crystal & symmetry & system & method & remark & result & lab value \\
\hline
rock-salt CaTe & - & - & PET-OMat-S (machine-learned potential) & - & atomic volume 32.8 A^3/atom & volume = 31.93 Å³/atom (diffraction) \\
Cs$_{2}$I$_{3}$(HF$_{2}$) & C2/m & - & DD-r2SCANH with spin-orbit coupling & - & smallest vertical gap relative to the band gap E$_{g}$, both from DD-r2SCANH 0.03 eV & - \\
BaSrTc$_{2}$O$_{6}$ & P6$_{3}$/mmc & - & HSE06 & - & calculated direct band gap 3.04 eV; calculated density 6.42 g cm⁻³; decomposition energy ΔE$_{d}$ (compound minus competing phases) 53 meV per atom & - \\
LiCoAs & P4/nmm & - & r2SCAN & - & formation energy -0.47 eV atom⁻¹ & - \\
La$_{8}$I$_{7}$ & P$\bar{6}$m2 & without spin polarization & r2SCAN & - & calculated bandgap energy 0.00 eV & - \\
LaOBr & P4/nmm & - & HSE06 & - & calculated direct band gap 5.16 eV & optical gap = 5.35 eV (powder, diffuse reflectance edge) \\
CrRuO4 & I41md & - & r2SCAN+U & the magnetic order is undecided & saturation magnetization 0.00 T & - \\
WO$_{3}$ & P6$_{3}$cm & - & r2SCAN & - & formation energy -2.30 eV atom⁻¹ & WO3 (P21/c): formation enthalpy = -201.45 kcal/mol (298 K, yellow form) \\
ZnIn2S4 & I-4 & start: r²SCAN & G0W0@r2SCAN & - & lowest direct E$_{g}$^QP (G0W0 from r2SCAN) 3.02 eV; difference between the direct and fundamental band gaps (G0W0 from r2SCAN) 0.00 eV & ZnIn2S4 (hexagonal, P63mc): band gap = 2.4 eV (powder, UV-vis diffuse reflectance) \\
ErAl$_{3}$C$_{3}$ & P6$_{3}$/mmc & - & r2SCAN & - & bulk modulus B 172 GPa & - \\
wurtzite ZnO & P6$_{3}$mc & - & HSE06 & - & calculated bandgap energy 2.52 eV & band gap = 3.2 eV (wurtzite) \\
AuAlS$_{2}$ & R$\bar{3}$m & - & r2SCAN & - & averaged hole mass from the r2SCAN meta-GGA 0.67 m₀; electron density-of-states effective mass 0.81 m₀; lightest principal electron mass 0.28 m₀; heaviest principal electron mass 0.46 m₀; interband spacing to the next-higher band at the electron band edge 2.20 eV; DOS effective mass m$_{d}$* for holes 2.71 m₀ & - \\
KZnSb & P6$_{3}$/mmc & - & evGW0 from r2SCAN & - & lowest direct quasiparticle bandgap at the evGW₀ level 1.49 eV & - \\
In3PO4 & P63 & - & r2SCAN+rVV10 & - & atomic volume 17.2 A^3/atom & - \\
NiTeO$_{4}$ & I4$_{1}$md & - & PBE+U & - & magnetic moment per atom 0.00 Bohr magnetons per atom & - \\
AlB$_{5}$P$_{6}$ & P$\bar{6}$2m & - & PBE+D3(BJ) & - & atomic volume 16.3 A^3/atom & - \\
Co$_{2}$FeInSe$_{4}$ & I2$_{1}$2$_{1}$2$_{1}$ & - & PBE & - & site magnetic moment (max.) 2.80 Bohr magnetons; saturation magnetization 0.00 T; absolute spin polarisation at the Fermi level 0.0 %; E(lowest non-FM order) − E(FM) -97 meV per magnetic atom & - \\
LiBaSn$_{3}$ & I4mm & - & r2SCAN & - & ρ(300 K) 36.5 μΩ·cm & - \\
Sn$_{2}$SiS$_{4}$ & C2/c & - & r2SCAN+rVV10 & - & m$_{h}$* along the heaviest direction 11.13 m₀; energy separation between the highest and second-highest valence bands at the VBM k-point 1.10 eV; minimum interband spacing to the next-higher band over near-edge electron states 0.66 eV; smallest separation ΔE$_{min}$ to the next band for near-edge hole states 0.71 eV; mean valence-band hole mass parallel to the layers 1.09 m₀ & - \\
Hg$_{5}$Cl$_{4}$ & C2/m & - & r2SCAN & - & formation energy -0.62 eV atom⁻¹ & - \\
K$_{3}$Sc$_{3}$Zr$_{2}$O$_{10}$ & Ama2 & - & r2SCAN+rVV10 & - & bulk modulus B 82 GPa & - \\
PtSTe & P6$_{3}$mc & 2D form, thickness of 3 layers & PBE+D3(BJ) & - & cleavage energy 1.01 J/m^2 & - \\
LuRhZn & Pnma & - & r2SCAN & - & calculated density 10.68 g cm⁻³; decomposition energy ΔE$_{d}$ (compound minus competing phases) -43 meV per atom; E$_{coh}$ per atom 4.52 eV atom⁻¹; density of states at the Fermi level 0.44 per eV per atom & - \\
GaAl$_{3}$N$_{4}$ & Pm & +1.2% strain applied along the [100] axis & HSE06@PBE & - & calculated direct gap E$_{g}$,dir 4.784 eV & Al0.75Ga0.25N (alloy, wurtzite, P63mc): band gap = 5.25 eV (film, 300 K, deep-UV photoluminescence) \\
WHf2CN2 & P3m1 & - & PBEsol & - & lowest Γ-point phonon frequency excluding acoustic modes (imaginary reported as negative) 90.61 1/cm; phonon-limited basal-plane resistivity at 300 K 34.80 μΩ·cm; e-ph resistivity at 300 K (I ∥ c) 159.9 μΩ·cm; λ$_{e}$-ph 0.644; electron mean free path λ (300 K) 2.729 nm & - \\
La4I9Br3 & P1 & - & PBEsol & - & atomic volume 36.1 A^3/atom & - \\
B33 ZrNi & Cmcm & - & PET-MAD-S 1.6 (machine-learned potential) & - & atomic volume 16.6 A^3/atom & volume = 16.65 Å³/atom (diffraction) \\
AlBP$_{2}$ & P$\bar{4}$m2 & - & PBEsol & without LO-TO splitting & highest optical phonon frequency at Γ 666 1/cm & - \\
MgMn$_{2}$Cl$_{6}$ & Pnnm & - & r2SCAN+U & - & site magnetic moment (max.) 4.50 Bohr magnetons; saturation magnetization 0.00 T; E(lowest non-FM order) − E(FM) -15 meV per magnetic atom & - \\
GdSc$_{4}$N$_{5}$ & C2/m & - & r2SCAN & - & calculated bandgap energy 0.06 eV & - \\
SnSi5 & I-4m2 & - & SCAN & - & atomic volume 22.2 A^3/atom & - \\
ZnInPS & P-421m & - & a calculation of effective masses (r2SCAN on HSE06's structure, without spin-orbit coupling) & - & ⟨m$_{h}$*⟩ 0.52 m₀; electron density-of-states effective mass 0.13 m₀; lightest principal electron mass 0.14 m₀; heaviest principal electron mass 0.14 m₀; interband spacing to the next-higher band at the electron band edge 1.10 eV; DOS effective mass m$_{d}$* for holes 1.74 m₀ & - \\